Ag₂HgGeO₄ (#42)
functional: r2SCAN
E_above_hull: 72 meV atom⁻¹
cohesive energy per atom: 3.46 eV atom⁻¹
electronic DOS g(E_F): 0.04 per eV per atom
unrenormalised electronic heat capacity coefficient: 0.64 mJ/(mol K²)
ρ_calc: 7.55 g cm⁻³
formation energy with SOC: -0.776 eV atom⁻¹

Bi₂O₃ (#14)
functional: a learned potential, harmonic, on a structure that the potential relaxed and DFT didn't
MLIP ratio of the top to the bottom of the first phonon gap (1 if gapless): 1
ZPE (MLIP): 44.9 meV atom⁻¹
vibrational contribution to the entropy at T = 298 K (ML potential): 151.0 J/(mol K)
measured: Bi2O3 (monoclinic, P21/c): standard entropy = 151.5 J/(mol K) (298 K)

MgFePdPt (#216)
functional: r2SCAN
E_above_hull: 72 meV atom⁻¹
cohesive energy per atom: 4.51 eV atom⁻¹
electronic DOS g(E_F): 0.64 per eV per atom
unrenormalised electronic heat capacity coefficient: 6.08 mJ/(mol K²)
ρ_calc: 10.75 g cm⁻³
formation energy with SOC: -0.456 eV atom⁻¹

Ag₂Ni₂RhO₆ (#12)
functional: r2SCAN+U
E_above_hull: 65 meV atom⁻¹
electronic DOS g(E_F): 0.31 per eV per atom
unrenormalised electronic heat capacity coefficient: 7.9 mJ/(mol K²)
ρ_calc: 6.36 g cm⁻³

Ta2CoSi2 (C2/m)
functional: r2SCAN
E_above_hull: 37 meV atom⁻¹
cohesive energy per atom: 6.59 eV atom⁻¹
electronic DOS g(E_F): 0.28 per eV per atom
unrenormalised electronic heat capacity coefficient: 3.30 mJ/(mol K²)
ρ_calc: 11.37 g cm⁻³
formation energy with SOC: -0.601 eV atom⁻¹

Ag₂AlBS₄ (#82)
functional: r2SCAN
C_V at 50 K: 50.4 J/(mol K)
C_V at 100 K: 91.2 J/(mol K)
C_V at 200 K: 143.2 J/(mol K)
C_V at 298 K: 167.2 J/(mol K)
C_V at 600 K: 190.4 J/(mol K)
C_V at 1000 K: 196.0 J/(mol K)

Hf₂Mn₃Ga (#166), pressurized to 5 GPa
functional: PBEsol+DMFT
Sommerfeld constant: 21.264 mJ/(mol K²)

Nb₂WRh₉ (#123)
functional: r2SCAN
E_above_hull: 13 meV atom⁻¹
cohesive energy per atom: 6.28 eV atom⁻¹
electronic DOS g(E_F): 0.51 per eV per atom
unrenormalised electronic heat capacity coefficient: 14.5 mJ/(mol K²)
ρ_calc: 12.51 g cm⁻³
formation energy with SOC: -0.464 eV atom⁻¹

LuRhO3 (Pnma)
functional: r2SCAN, harmonic
upper bound over lower bound of the lowest forbidden phonon frequency range (DFT-r2SCAN, 1 if there is none): 1.02
DFT-r2SCAN zero point energy: 64.5 meV atom⁻¹
S_vib(298 K, r2SCAN): 104.5 J/(mol K)

ZrRhCuSi₂ (#119)
functional: PBEsol+DMFT
Sommerfeld constant: 6.285 mJ/(mol K²)

MgNi₂Ga (#225), with the lattice vectors of MgPd₂Ga
functional: PBEsol+DMFT
Sommerfeld constant: 8.980 mJ/(mol K²)

Lu₃ZrO (#221)
functional: PBEsol
softest optical mode frequency at q = 0 (negative if unstable): 100.8 cm-1
α_V/3 (300 K): 10.88 ppm/K
Grüneisen γ(300 K): 1.453
heat capacity C_p at room temperature: 123.25 J/(mol K)
S(298.15 K): 194.70 J/(mol K)

Na₃PaF₈ (#139)
functional: r2SCAN
50 K vibrational entropy: 26 J/(mol K)
100 K vibrational entropy: 89 J/(mol K)
200 K vibrational entropy: 217 J/(mol K)
298 K vibrational entropy: 316 J/(mol K)
600 K vibrational entropy: 510 J/(mol K)
1000 K vibrational entropy: 659 J/(mol K)

MoPd₂ (#71)
functional: PBEsol+DMFT
Sommerfeld constant: 5.388 mJ/(mol K²)

zinc-blende GaN, pressurized to 3 GPa
functional: r2SCAN
α_V/3 (300 K): 3.258 ppm/K
Grüneisen γ(300 K): 0.797
heat capacity C_p at room temperature: 34.70 J/(mol K)
S(298.15 K): 31.56 J/(mol K)
measured: GaN (P63mc) at ambient pressure: heat capacity = 35.4 J/(mol K) (single crystal, 298 K, DSC), standard entropy = 36.4 J/(mol K) (at 298 K, by low-temperature heat-capacity calorimetry); GaN (hexagonal, P63mc) at ambient pressure: linear thermal expansion coefficient = 5.59 10⁻⁶/K (used for in-plane mismatch)

Zr₄RuRh (#123)
functional: PBEsol+DMFT
Sommerfeld constant: 11.958 mJ/(mol K²)

Bi2SbTe3 (P-3m1)
functional: r2SCAN+rVV10
E_above_hull: 7 meV atom⁻¹
cohesive energy per atom: 2.78 eV atom⁻¹
electronic DOS g(E_F): 0.016 per eV per atom
unrenormalised electronic heat capacity coefficient: 0.24 mJ/(mol K²)
ρ_calc: 7.47 g cm⁻³
formation energy with SOC: -0.158 eV atom⁻¹

(001) RhGa₄ surface (#114), 9.7 Å thick
functional: PBEsol+DMFT
Sommerfeld constant: 2.980 mJ/(mol K²)

Sc₂Ni₃Ge₅ (#36)
functional: r2SCAN, harmonic, at constant volume
r2SCAN harmonic phonon heat capacity at 298 K: 234 J/(mol K)

RuCo₄Ni₃ (#47)
functional: PBEsol+DMFT
Sommerfeld constant: 94.16 mJ/(mol K²)

La₂CoSi (#11)
functional: r2SCAN
E_above_hull: 89 meV atom⁻¹
cohesive energy per atom: 4.71 eV atom⁻¹
electronic DOS g(E_F): 0.81 per eV per atom
unrenormalised electronic heat capacity coefficient: 7.60 mJ/(mol K²)
ρ_calc: 5.99 g cm⁻³

(110) HfRhCoGa surface (#216), 4.3 Å thick
functional: PBEsol+DMFT
Sommerfeld constant: 7.460 mJ/(mol K²)

IrTeSe₂ (#1)
functional: r2SCAN
E_above_hull: 90 meV atom⁻¹
cohesive energy per atom: 3.84 eV atom⁻¹
electronic DOS g(E_F): 0.03 per eV per atom
unrenormalised electronic heat capacity coefficient: 0.32 mJ/(mol K²)
ρ_calc: 8.13 g cm⁻³
formation energy with SOC: -0.221 eV atom⁻¹

Y3Ru2In (P4/mmm), -1% uniaxial strain along [100]
functional: PBEsol+DMFT
Sommerfeld constant: 8.136 mJ/(mol K²)